Calculated properties

rhombohedral YGe6Te2 (space group R-3m) by r²SCAN → volume 27.2 Å³ per atom
orthorhombic ordered AgAlTe0.5Se1.5 (space group Fmm2) by HSE → volume 26.1 Å³ per atom
monoclinic TlSc5S8 (space group C2/m) by r²SCAN → volume 22.5 Å³ per atom
Ga36AsN35 (space group P3m1) by r²SCAN → volume 11.6 Å³ per atom
K4AuHCl2 (space group P2/m) by GGA-PBEsol → volume 30.5 Å³ per atom
cubic NiSn2 (space group Fm-3m) by DFT-LDA → volume 19.3 Å³ per atom
orthorhombic ordered Ba0.5Ca0.5TiO3 (space group Pmm2) by rigid-ion Morse (force field) (remark: doubtful) → volume 12.1 Å³ per atom
monoclinic C6H5N3OS (space group P2_1) by r²SCAN+D3(BJ) → volume 10.2 Å³ per atom [experimental value: volume = 10.86 Å³/atom (diffraction)]
orthorhombic BaTiSb2 (space group Cmcm) by r²SCAN → volume 31.9 Å³ per atom
rhombohedral YInSe2 (space group R3m) by GGA-PBEsol → volume 27.3 Å³ per atom
MgHg3Se4 (space group C2/m) by r²SCAN → volume 24.6 Å³ per atom
monoclinic Li4Cr2Ti3V3O16 (space group Cm) by r²SCAN+U → volume 10.0 Å³ per atom
orthorhombic NbB3O7 (space group Cmm2) by r²SCAN → volume 8.9 Å³ per atom
tetragonal Nb5Rh4Cu (space group P4/mmm) by r²SCAN → volume 15.5 Å³ per atom
rhombohedral TmIn(BO3)2 (space group R-3) by HSE → volume 10.9 Å³ per atom
tetragonal TaTi5Pt2 (space group P-4m2) by EAM (force field) → volume 17.4 Å³ per atom
rhombohedral La2BiSe (space group R-3m) by r²SCAN+rVV10 → volume 32.1 Å³ per atom
tetragonal ordered Sn0.5Si0.5P (space group I-42d) by r²SCAN → volume 21.7 Å³ per atom
monoclinic Tl3PbCu2F9 (space group C2) by r²SCAN+U → volume 16.4 Å³ per atom
rhombohedral ScTaN2 (space group R-3m) by r²SCAN → volume 10.8 Å³ per atom
orthorhombic Ta4CuAu2 (space group Cmmm) by r²SCAN+rVV10 → volume 16.6 Å³ per atom
trigonal TaSi2C3 (space group P3m1), -1% uniaxial strain parallel to [0001] by MACE-MPA-0 (machine-learned potential) → volume 11.8 Å³ per atom
tetragonal Pt2Co (space group I4/mmm) by DFT-LDA → volume 13.3 Å³ per atom
tetragonal NbTe4 (space group P4/ncc) by r²SCAN+rVV10 → volume 29.7 Å³ per atom [experimental value: NbTe4 (P4/mcc): volume = 27.67 Å³/atom (diffraction)]
rhombohedral Ba2IrAu (space group R3m), (0001) in-plane biaxial strain of -2.4% by SevenNet-l3i5 (machine-learned potential) → volume 36.9 Å³ per atom
LiInGeSe4 (space group I-4), no spin by r²SCAN+rVV10 → volume 25.6 Å³ per atom
tetragonal LaNi2GeP (space group I4mm) by r²SCAN → volume 16.3 Å³ per atom
EuCu2Si2 (space group I4/mmm), at 8 GPa by PET-OMat-S (machine-learned potential) → volume 15.5 Å³ per atom
PdSc7Br12 (space group R-3) by r²SCAN+rVV10 → volume 26.4 Å³ per atom
tetragonal Y4TiRh5 (space group P4/mmm) by r²SCAN → volume 18.9 Å³ per atom
orthorhombic Hf2ZnN (space group Cmcm) by r²SCAN → volume 15.0 Å³ per atom
Ca2Ga3Si3O12F (space group P21/m) by r²SCAN → volume 11.3 Å³ per atom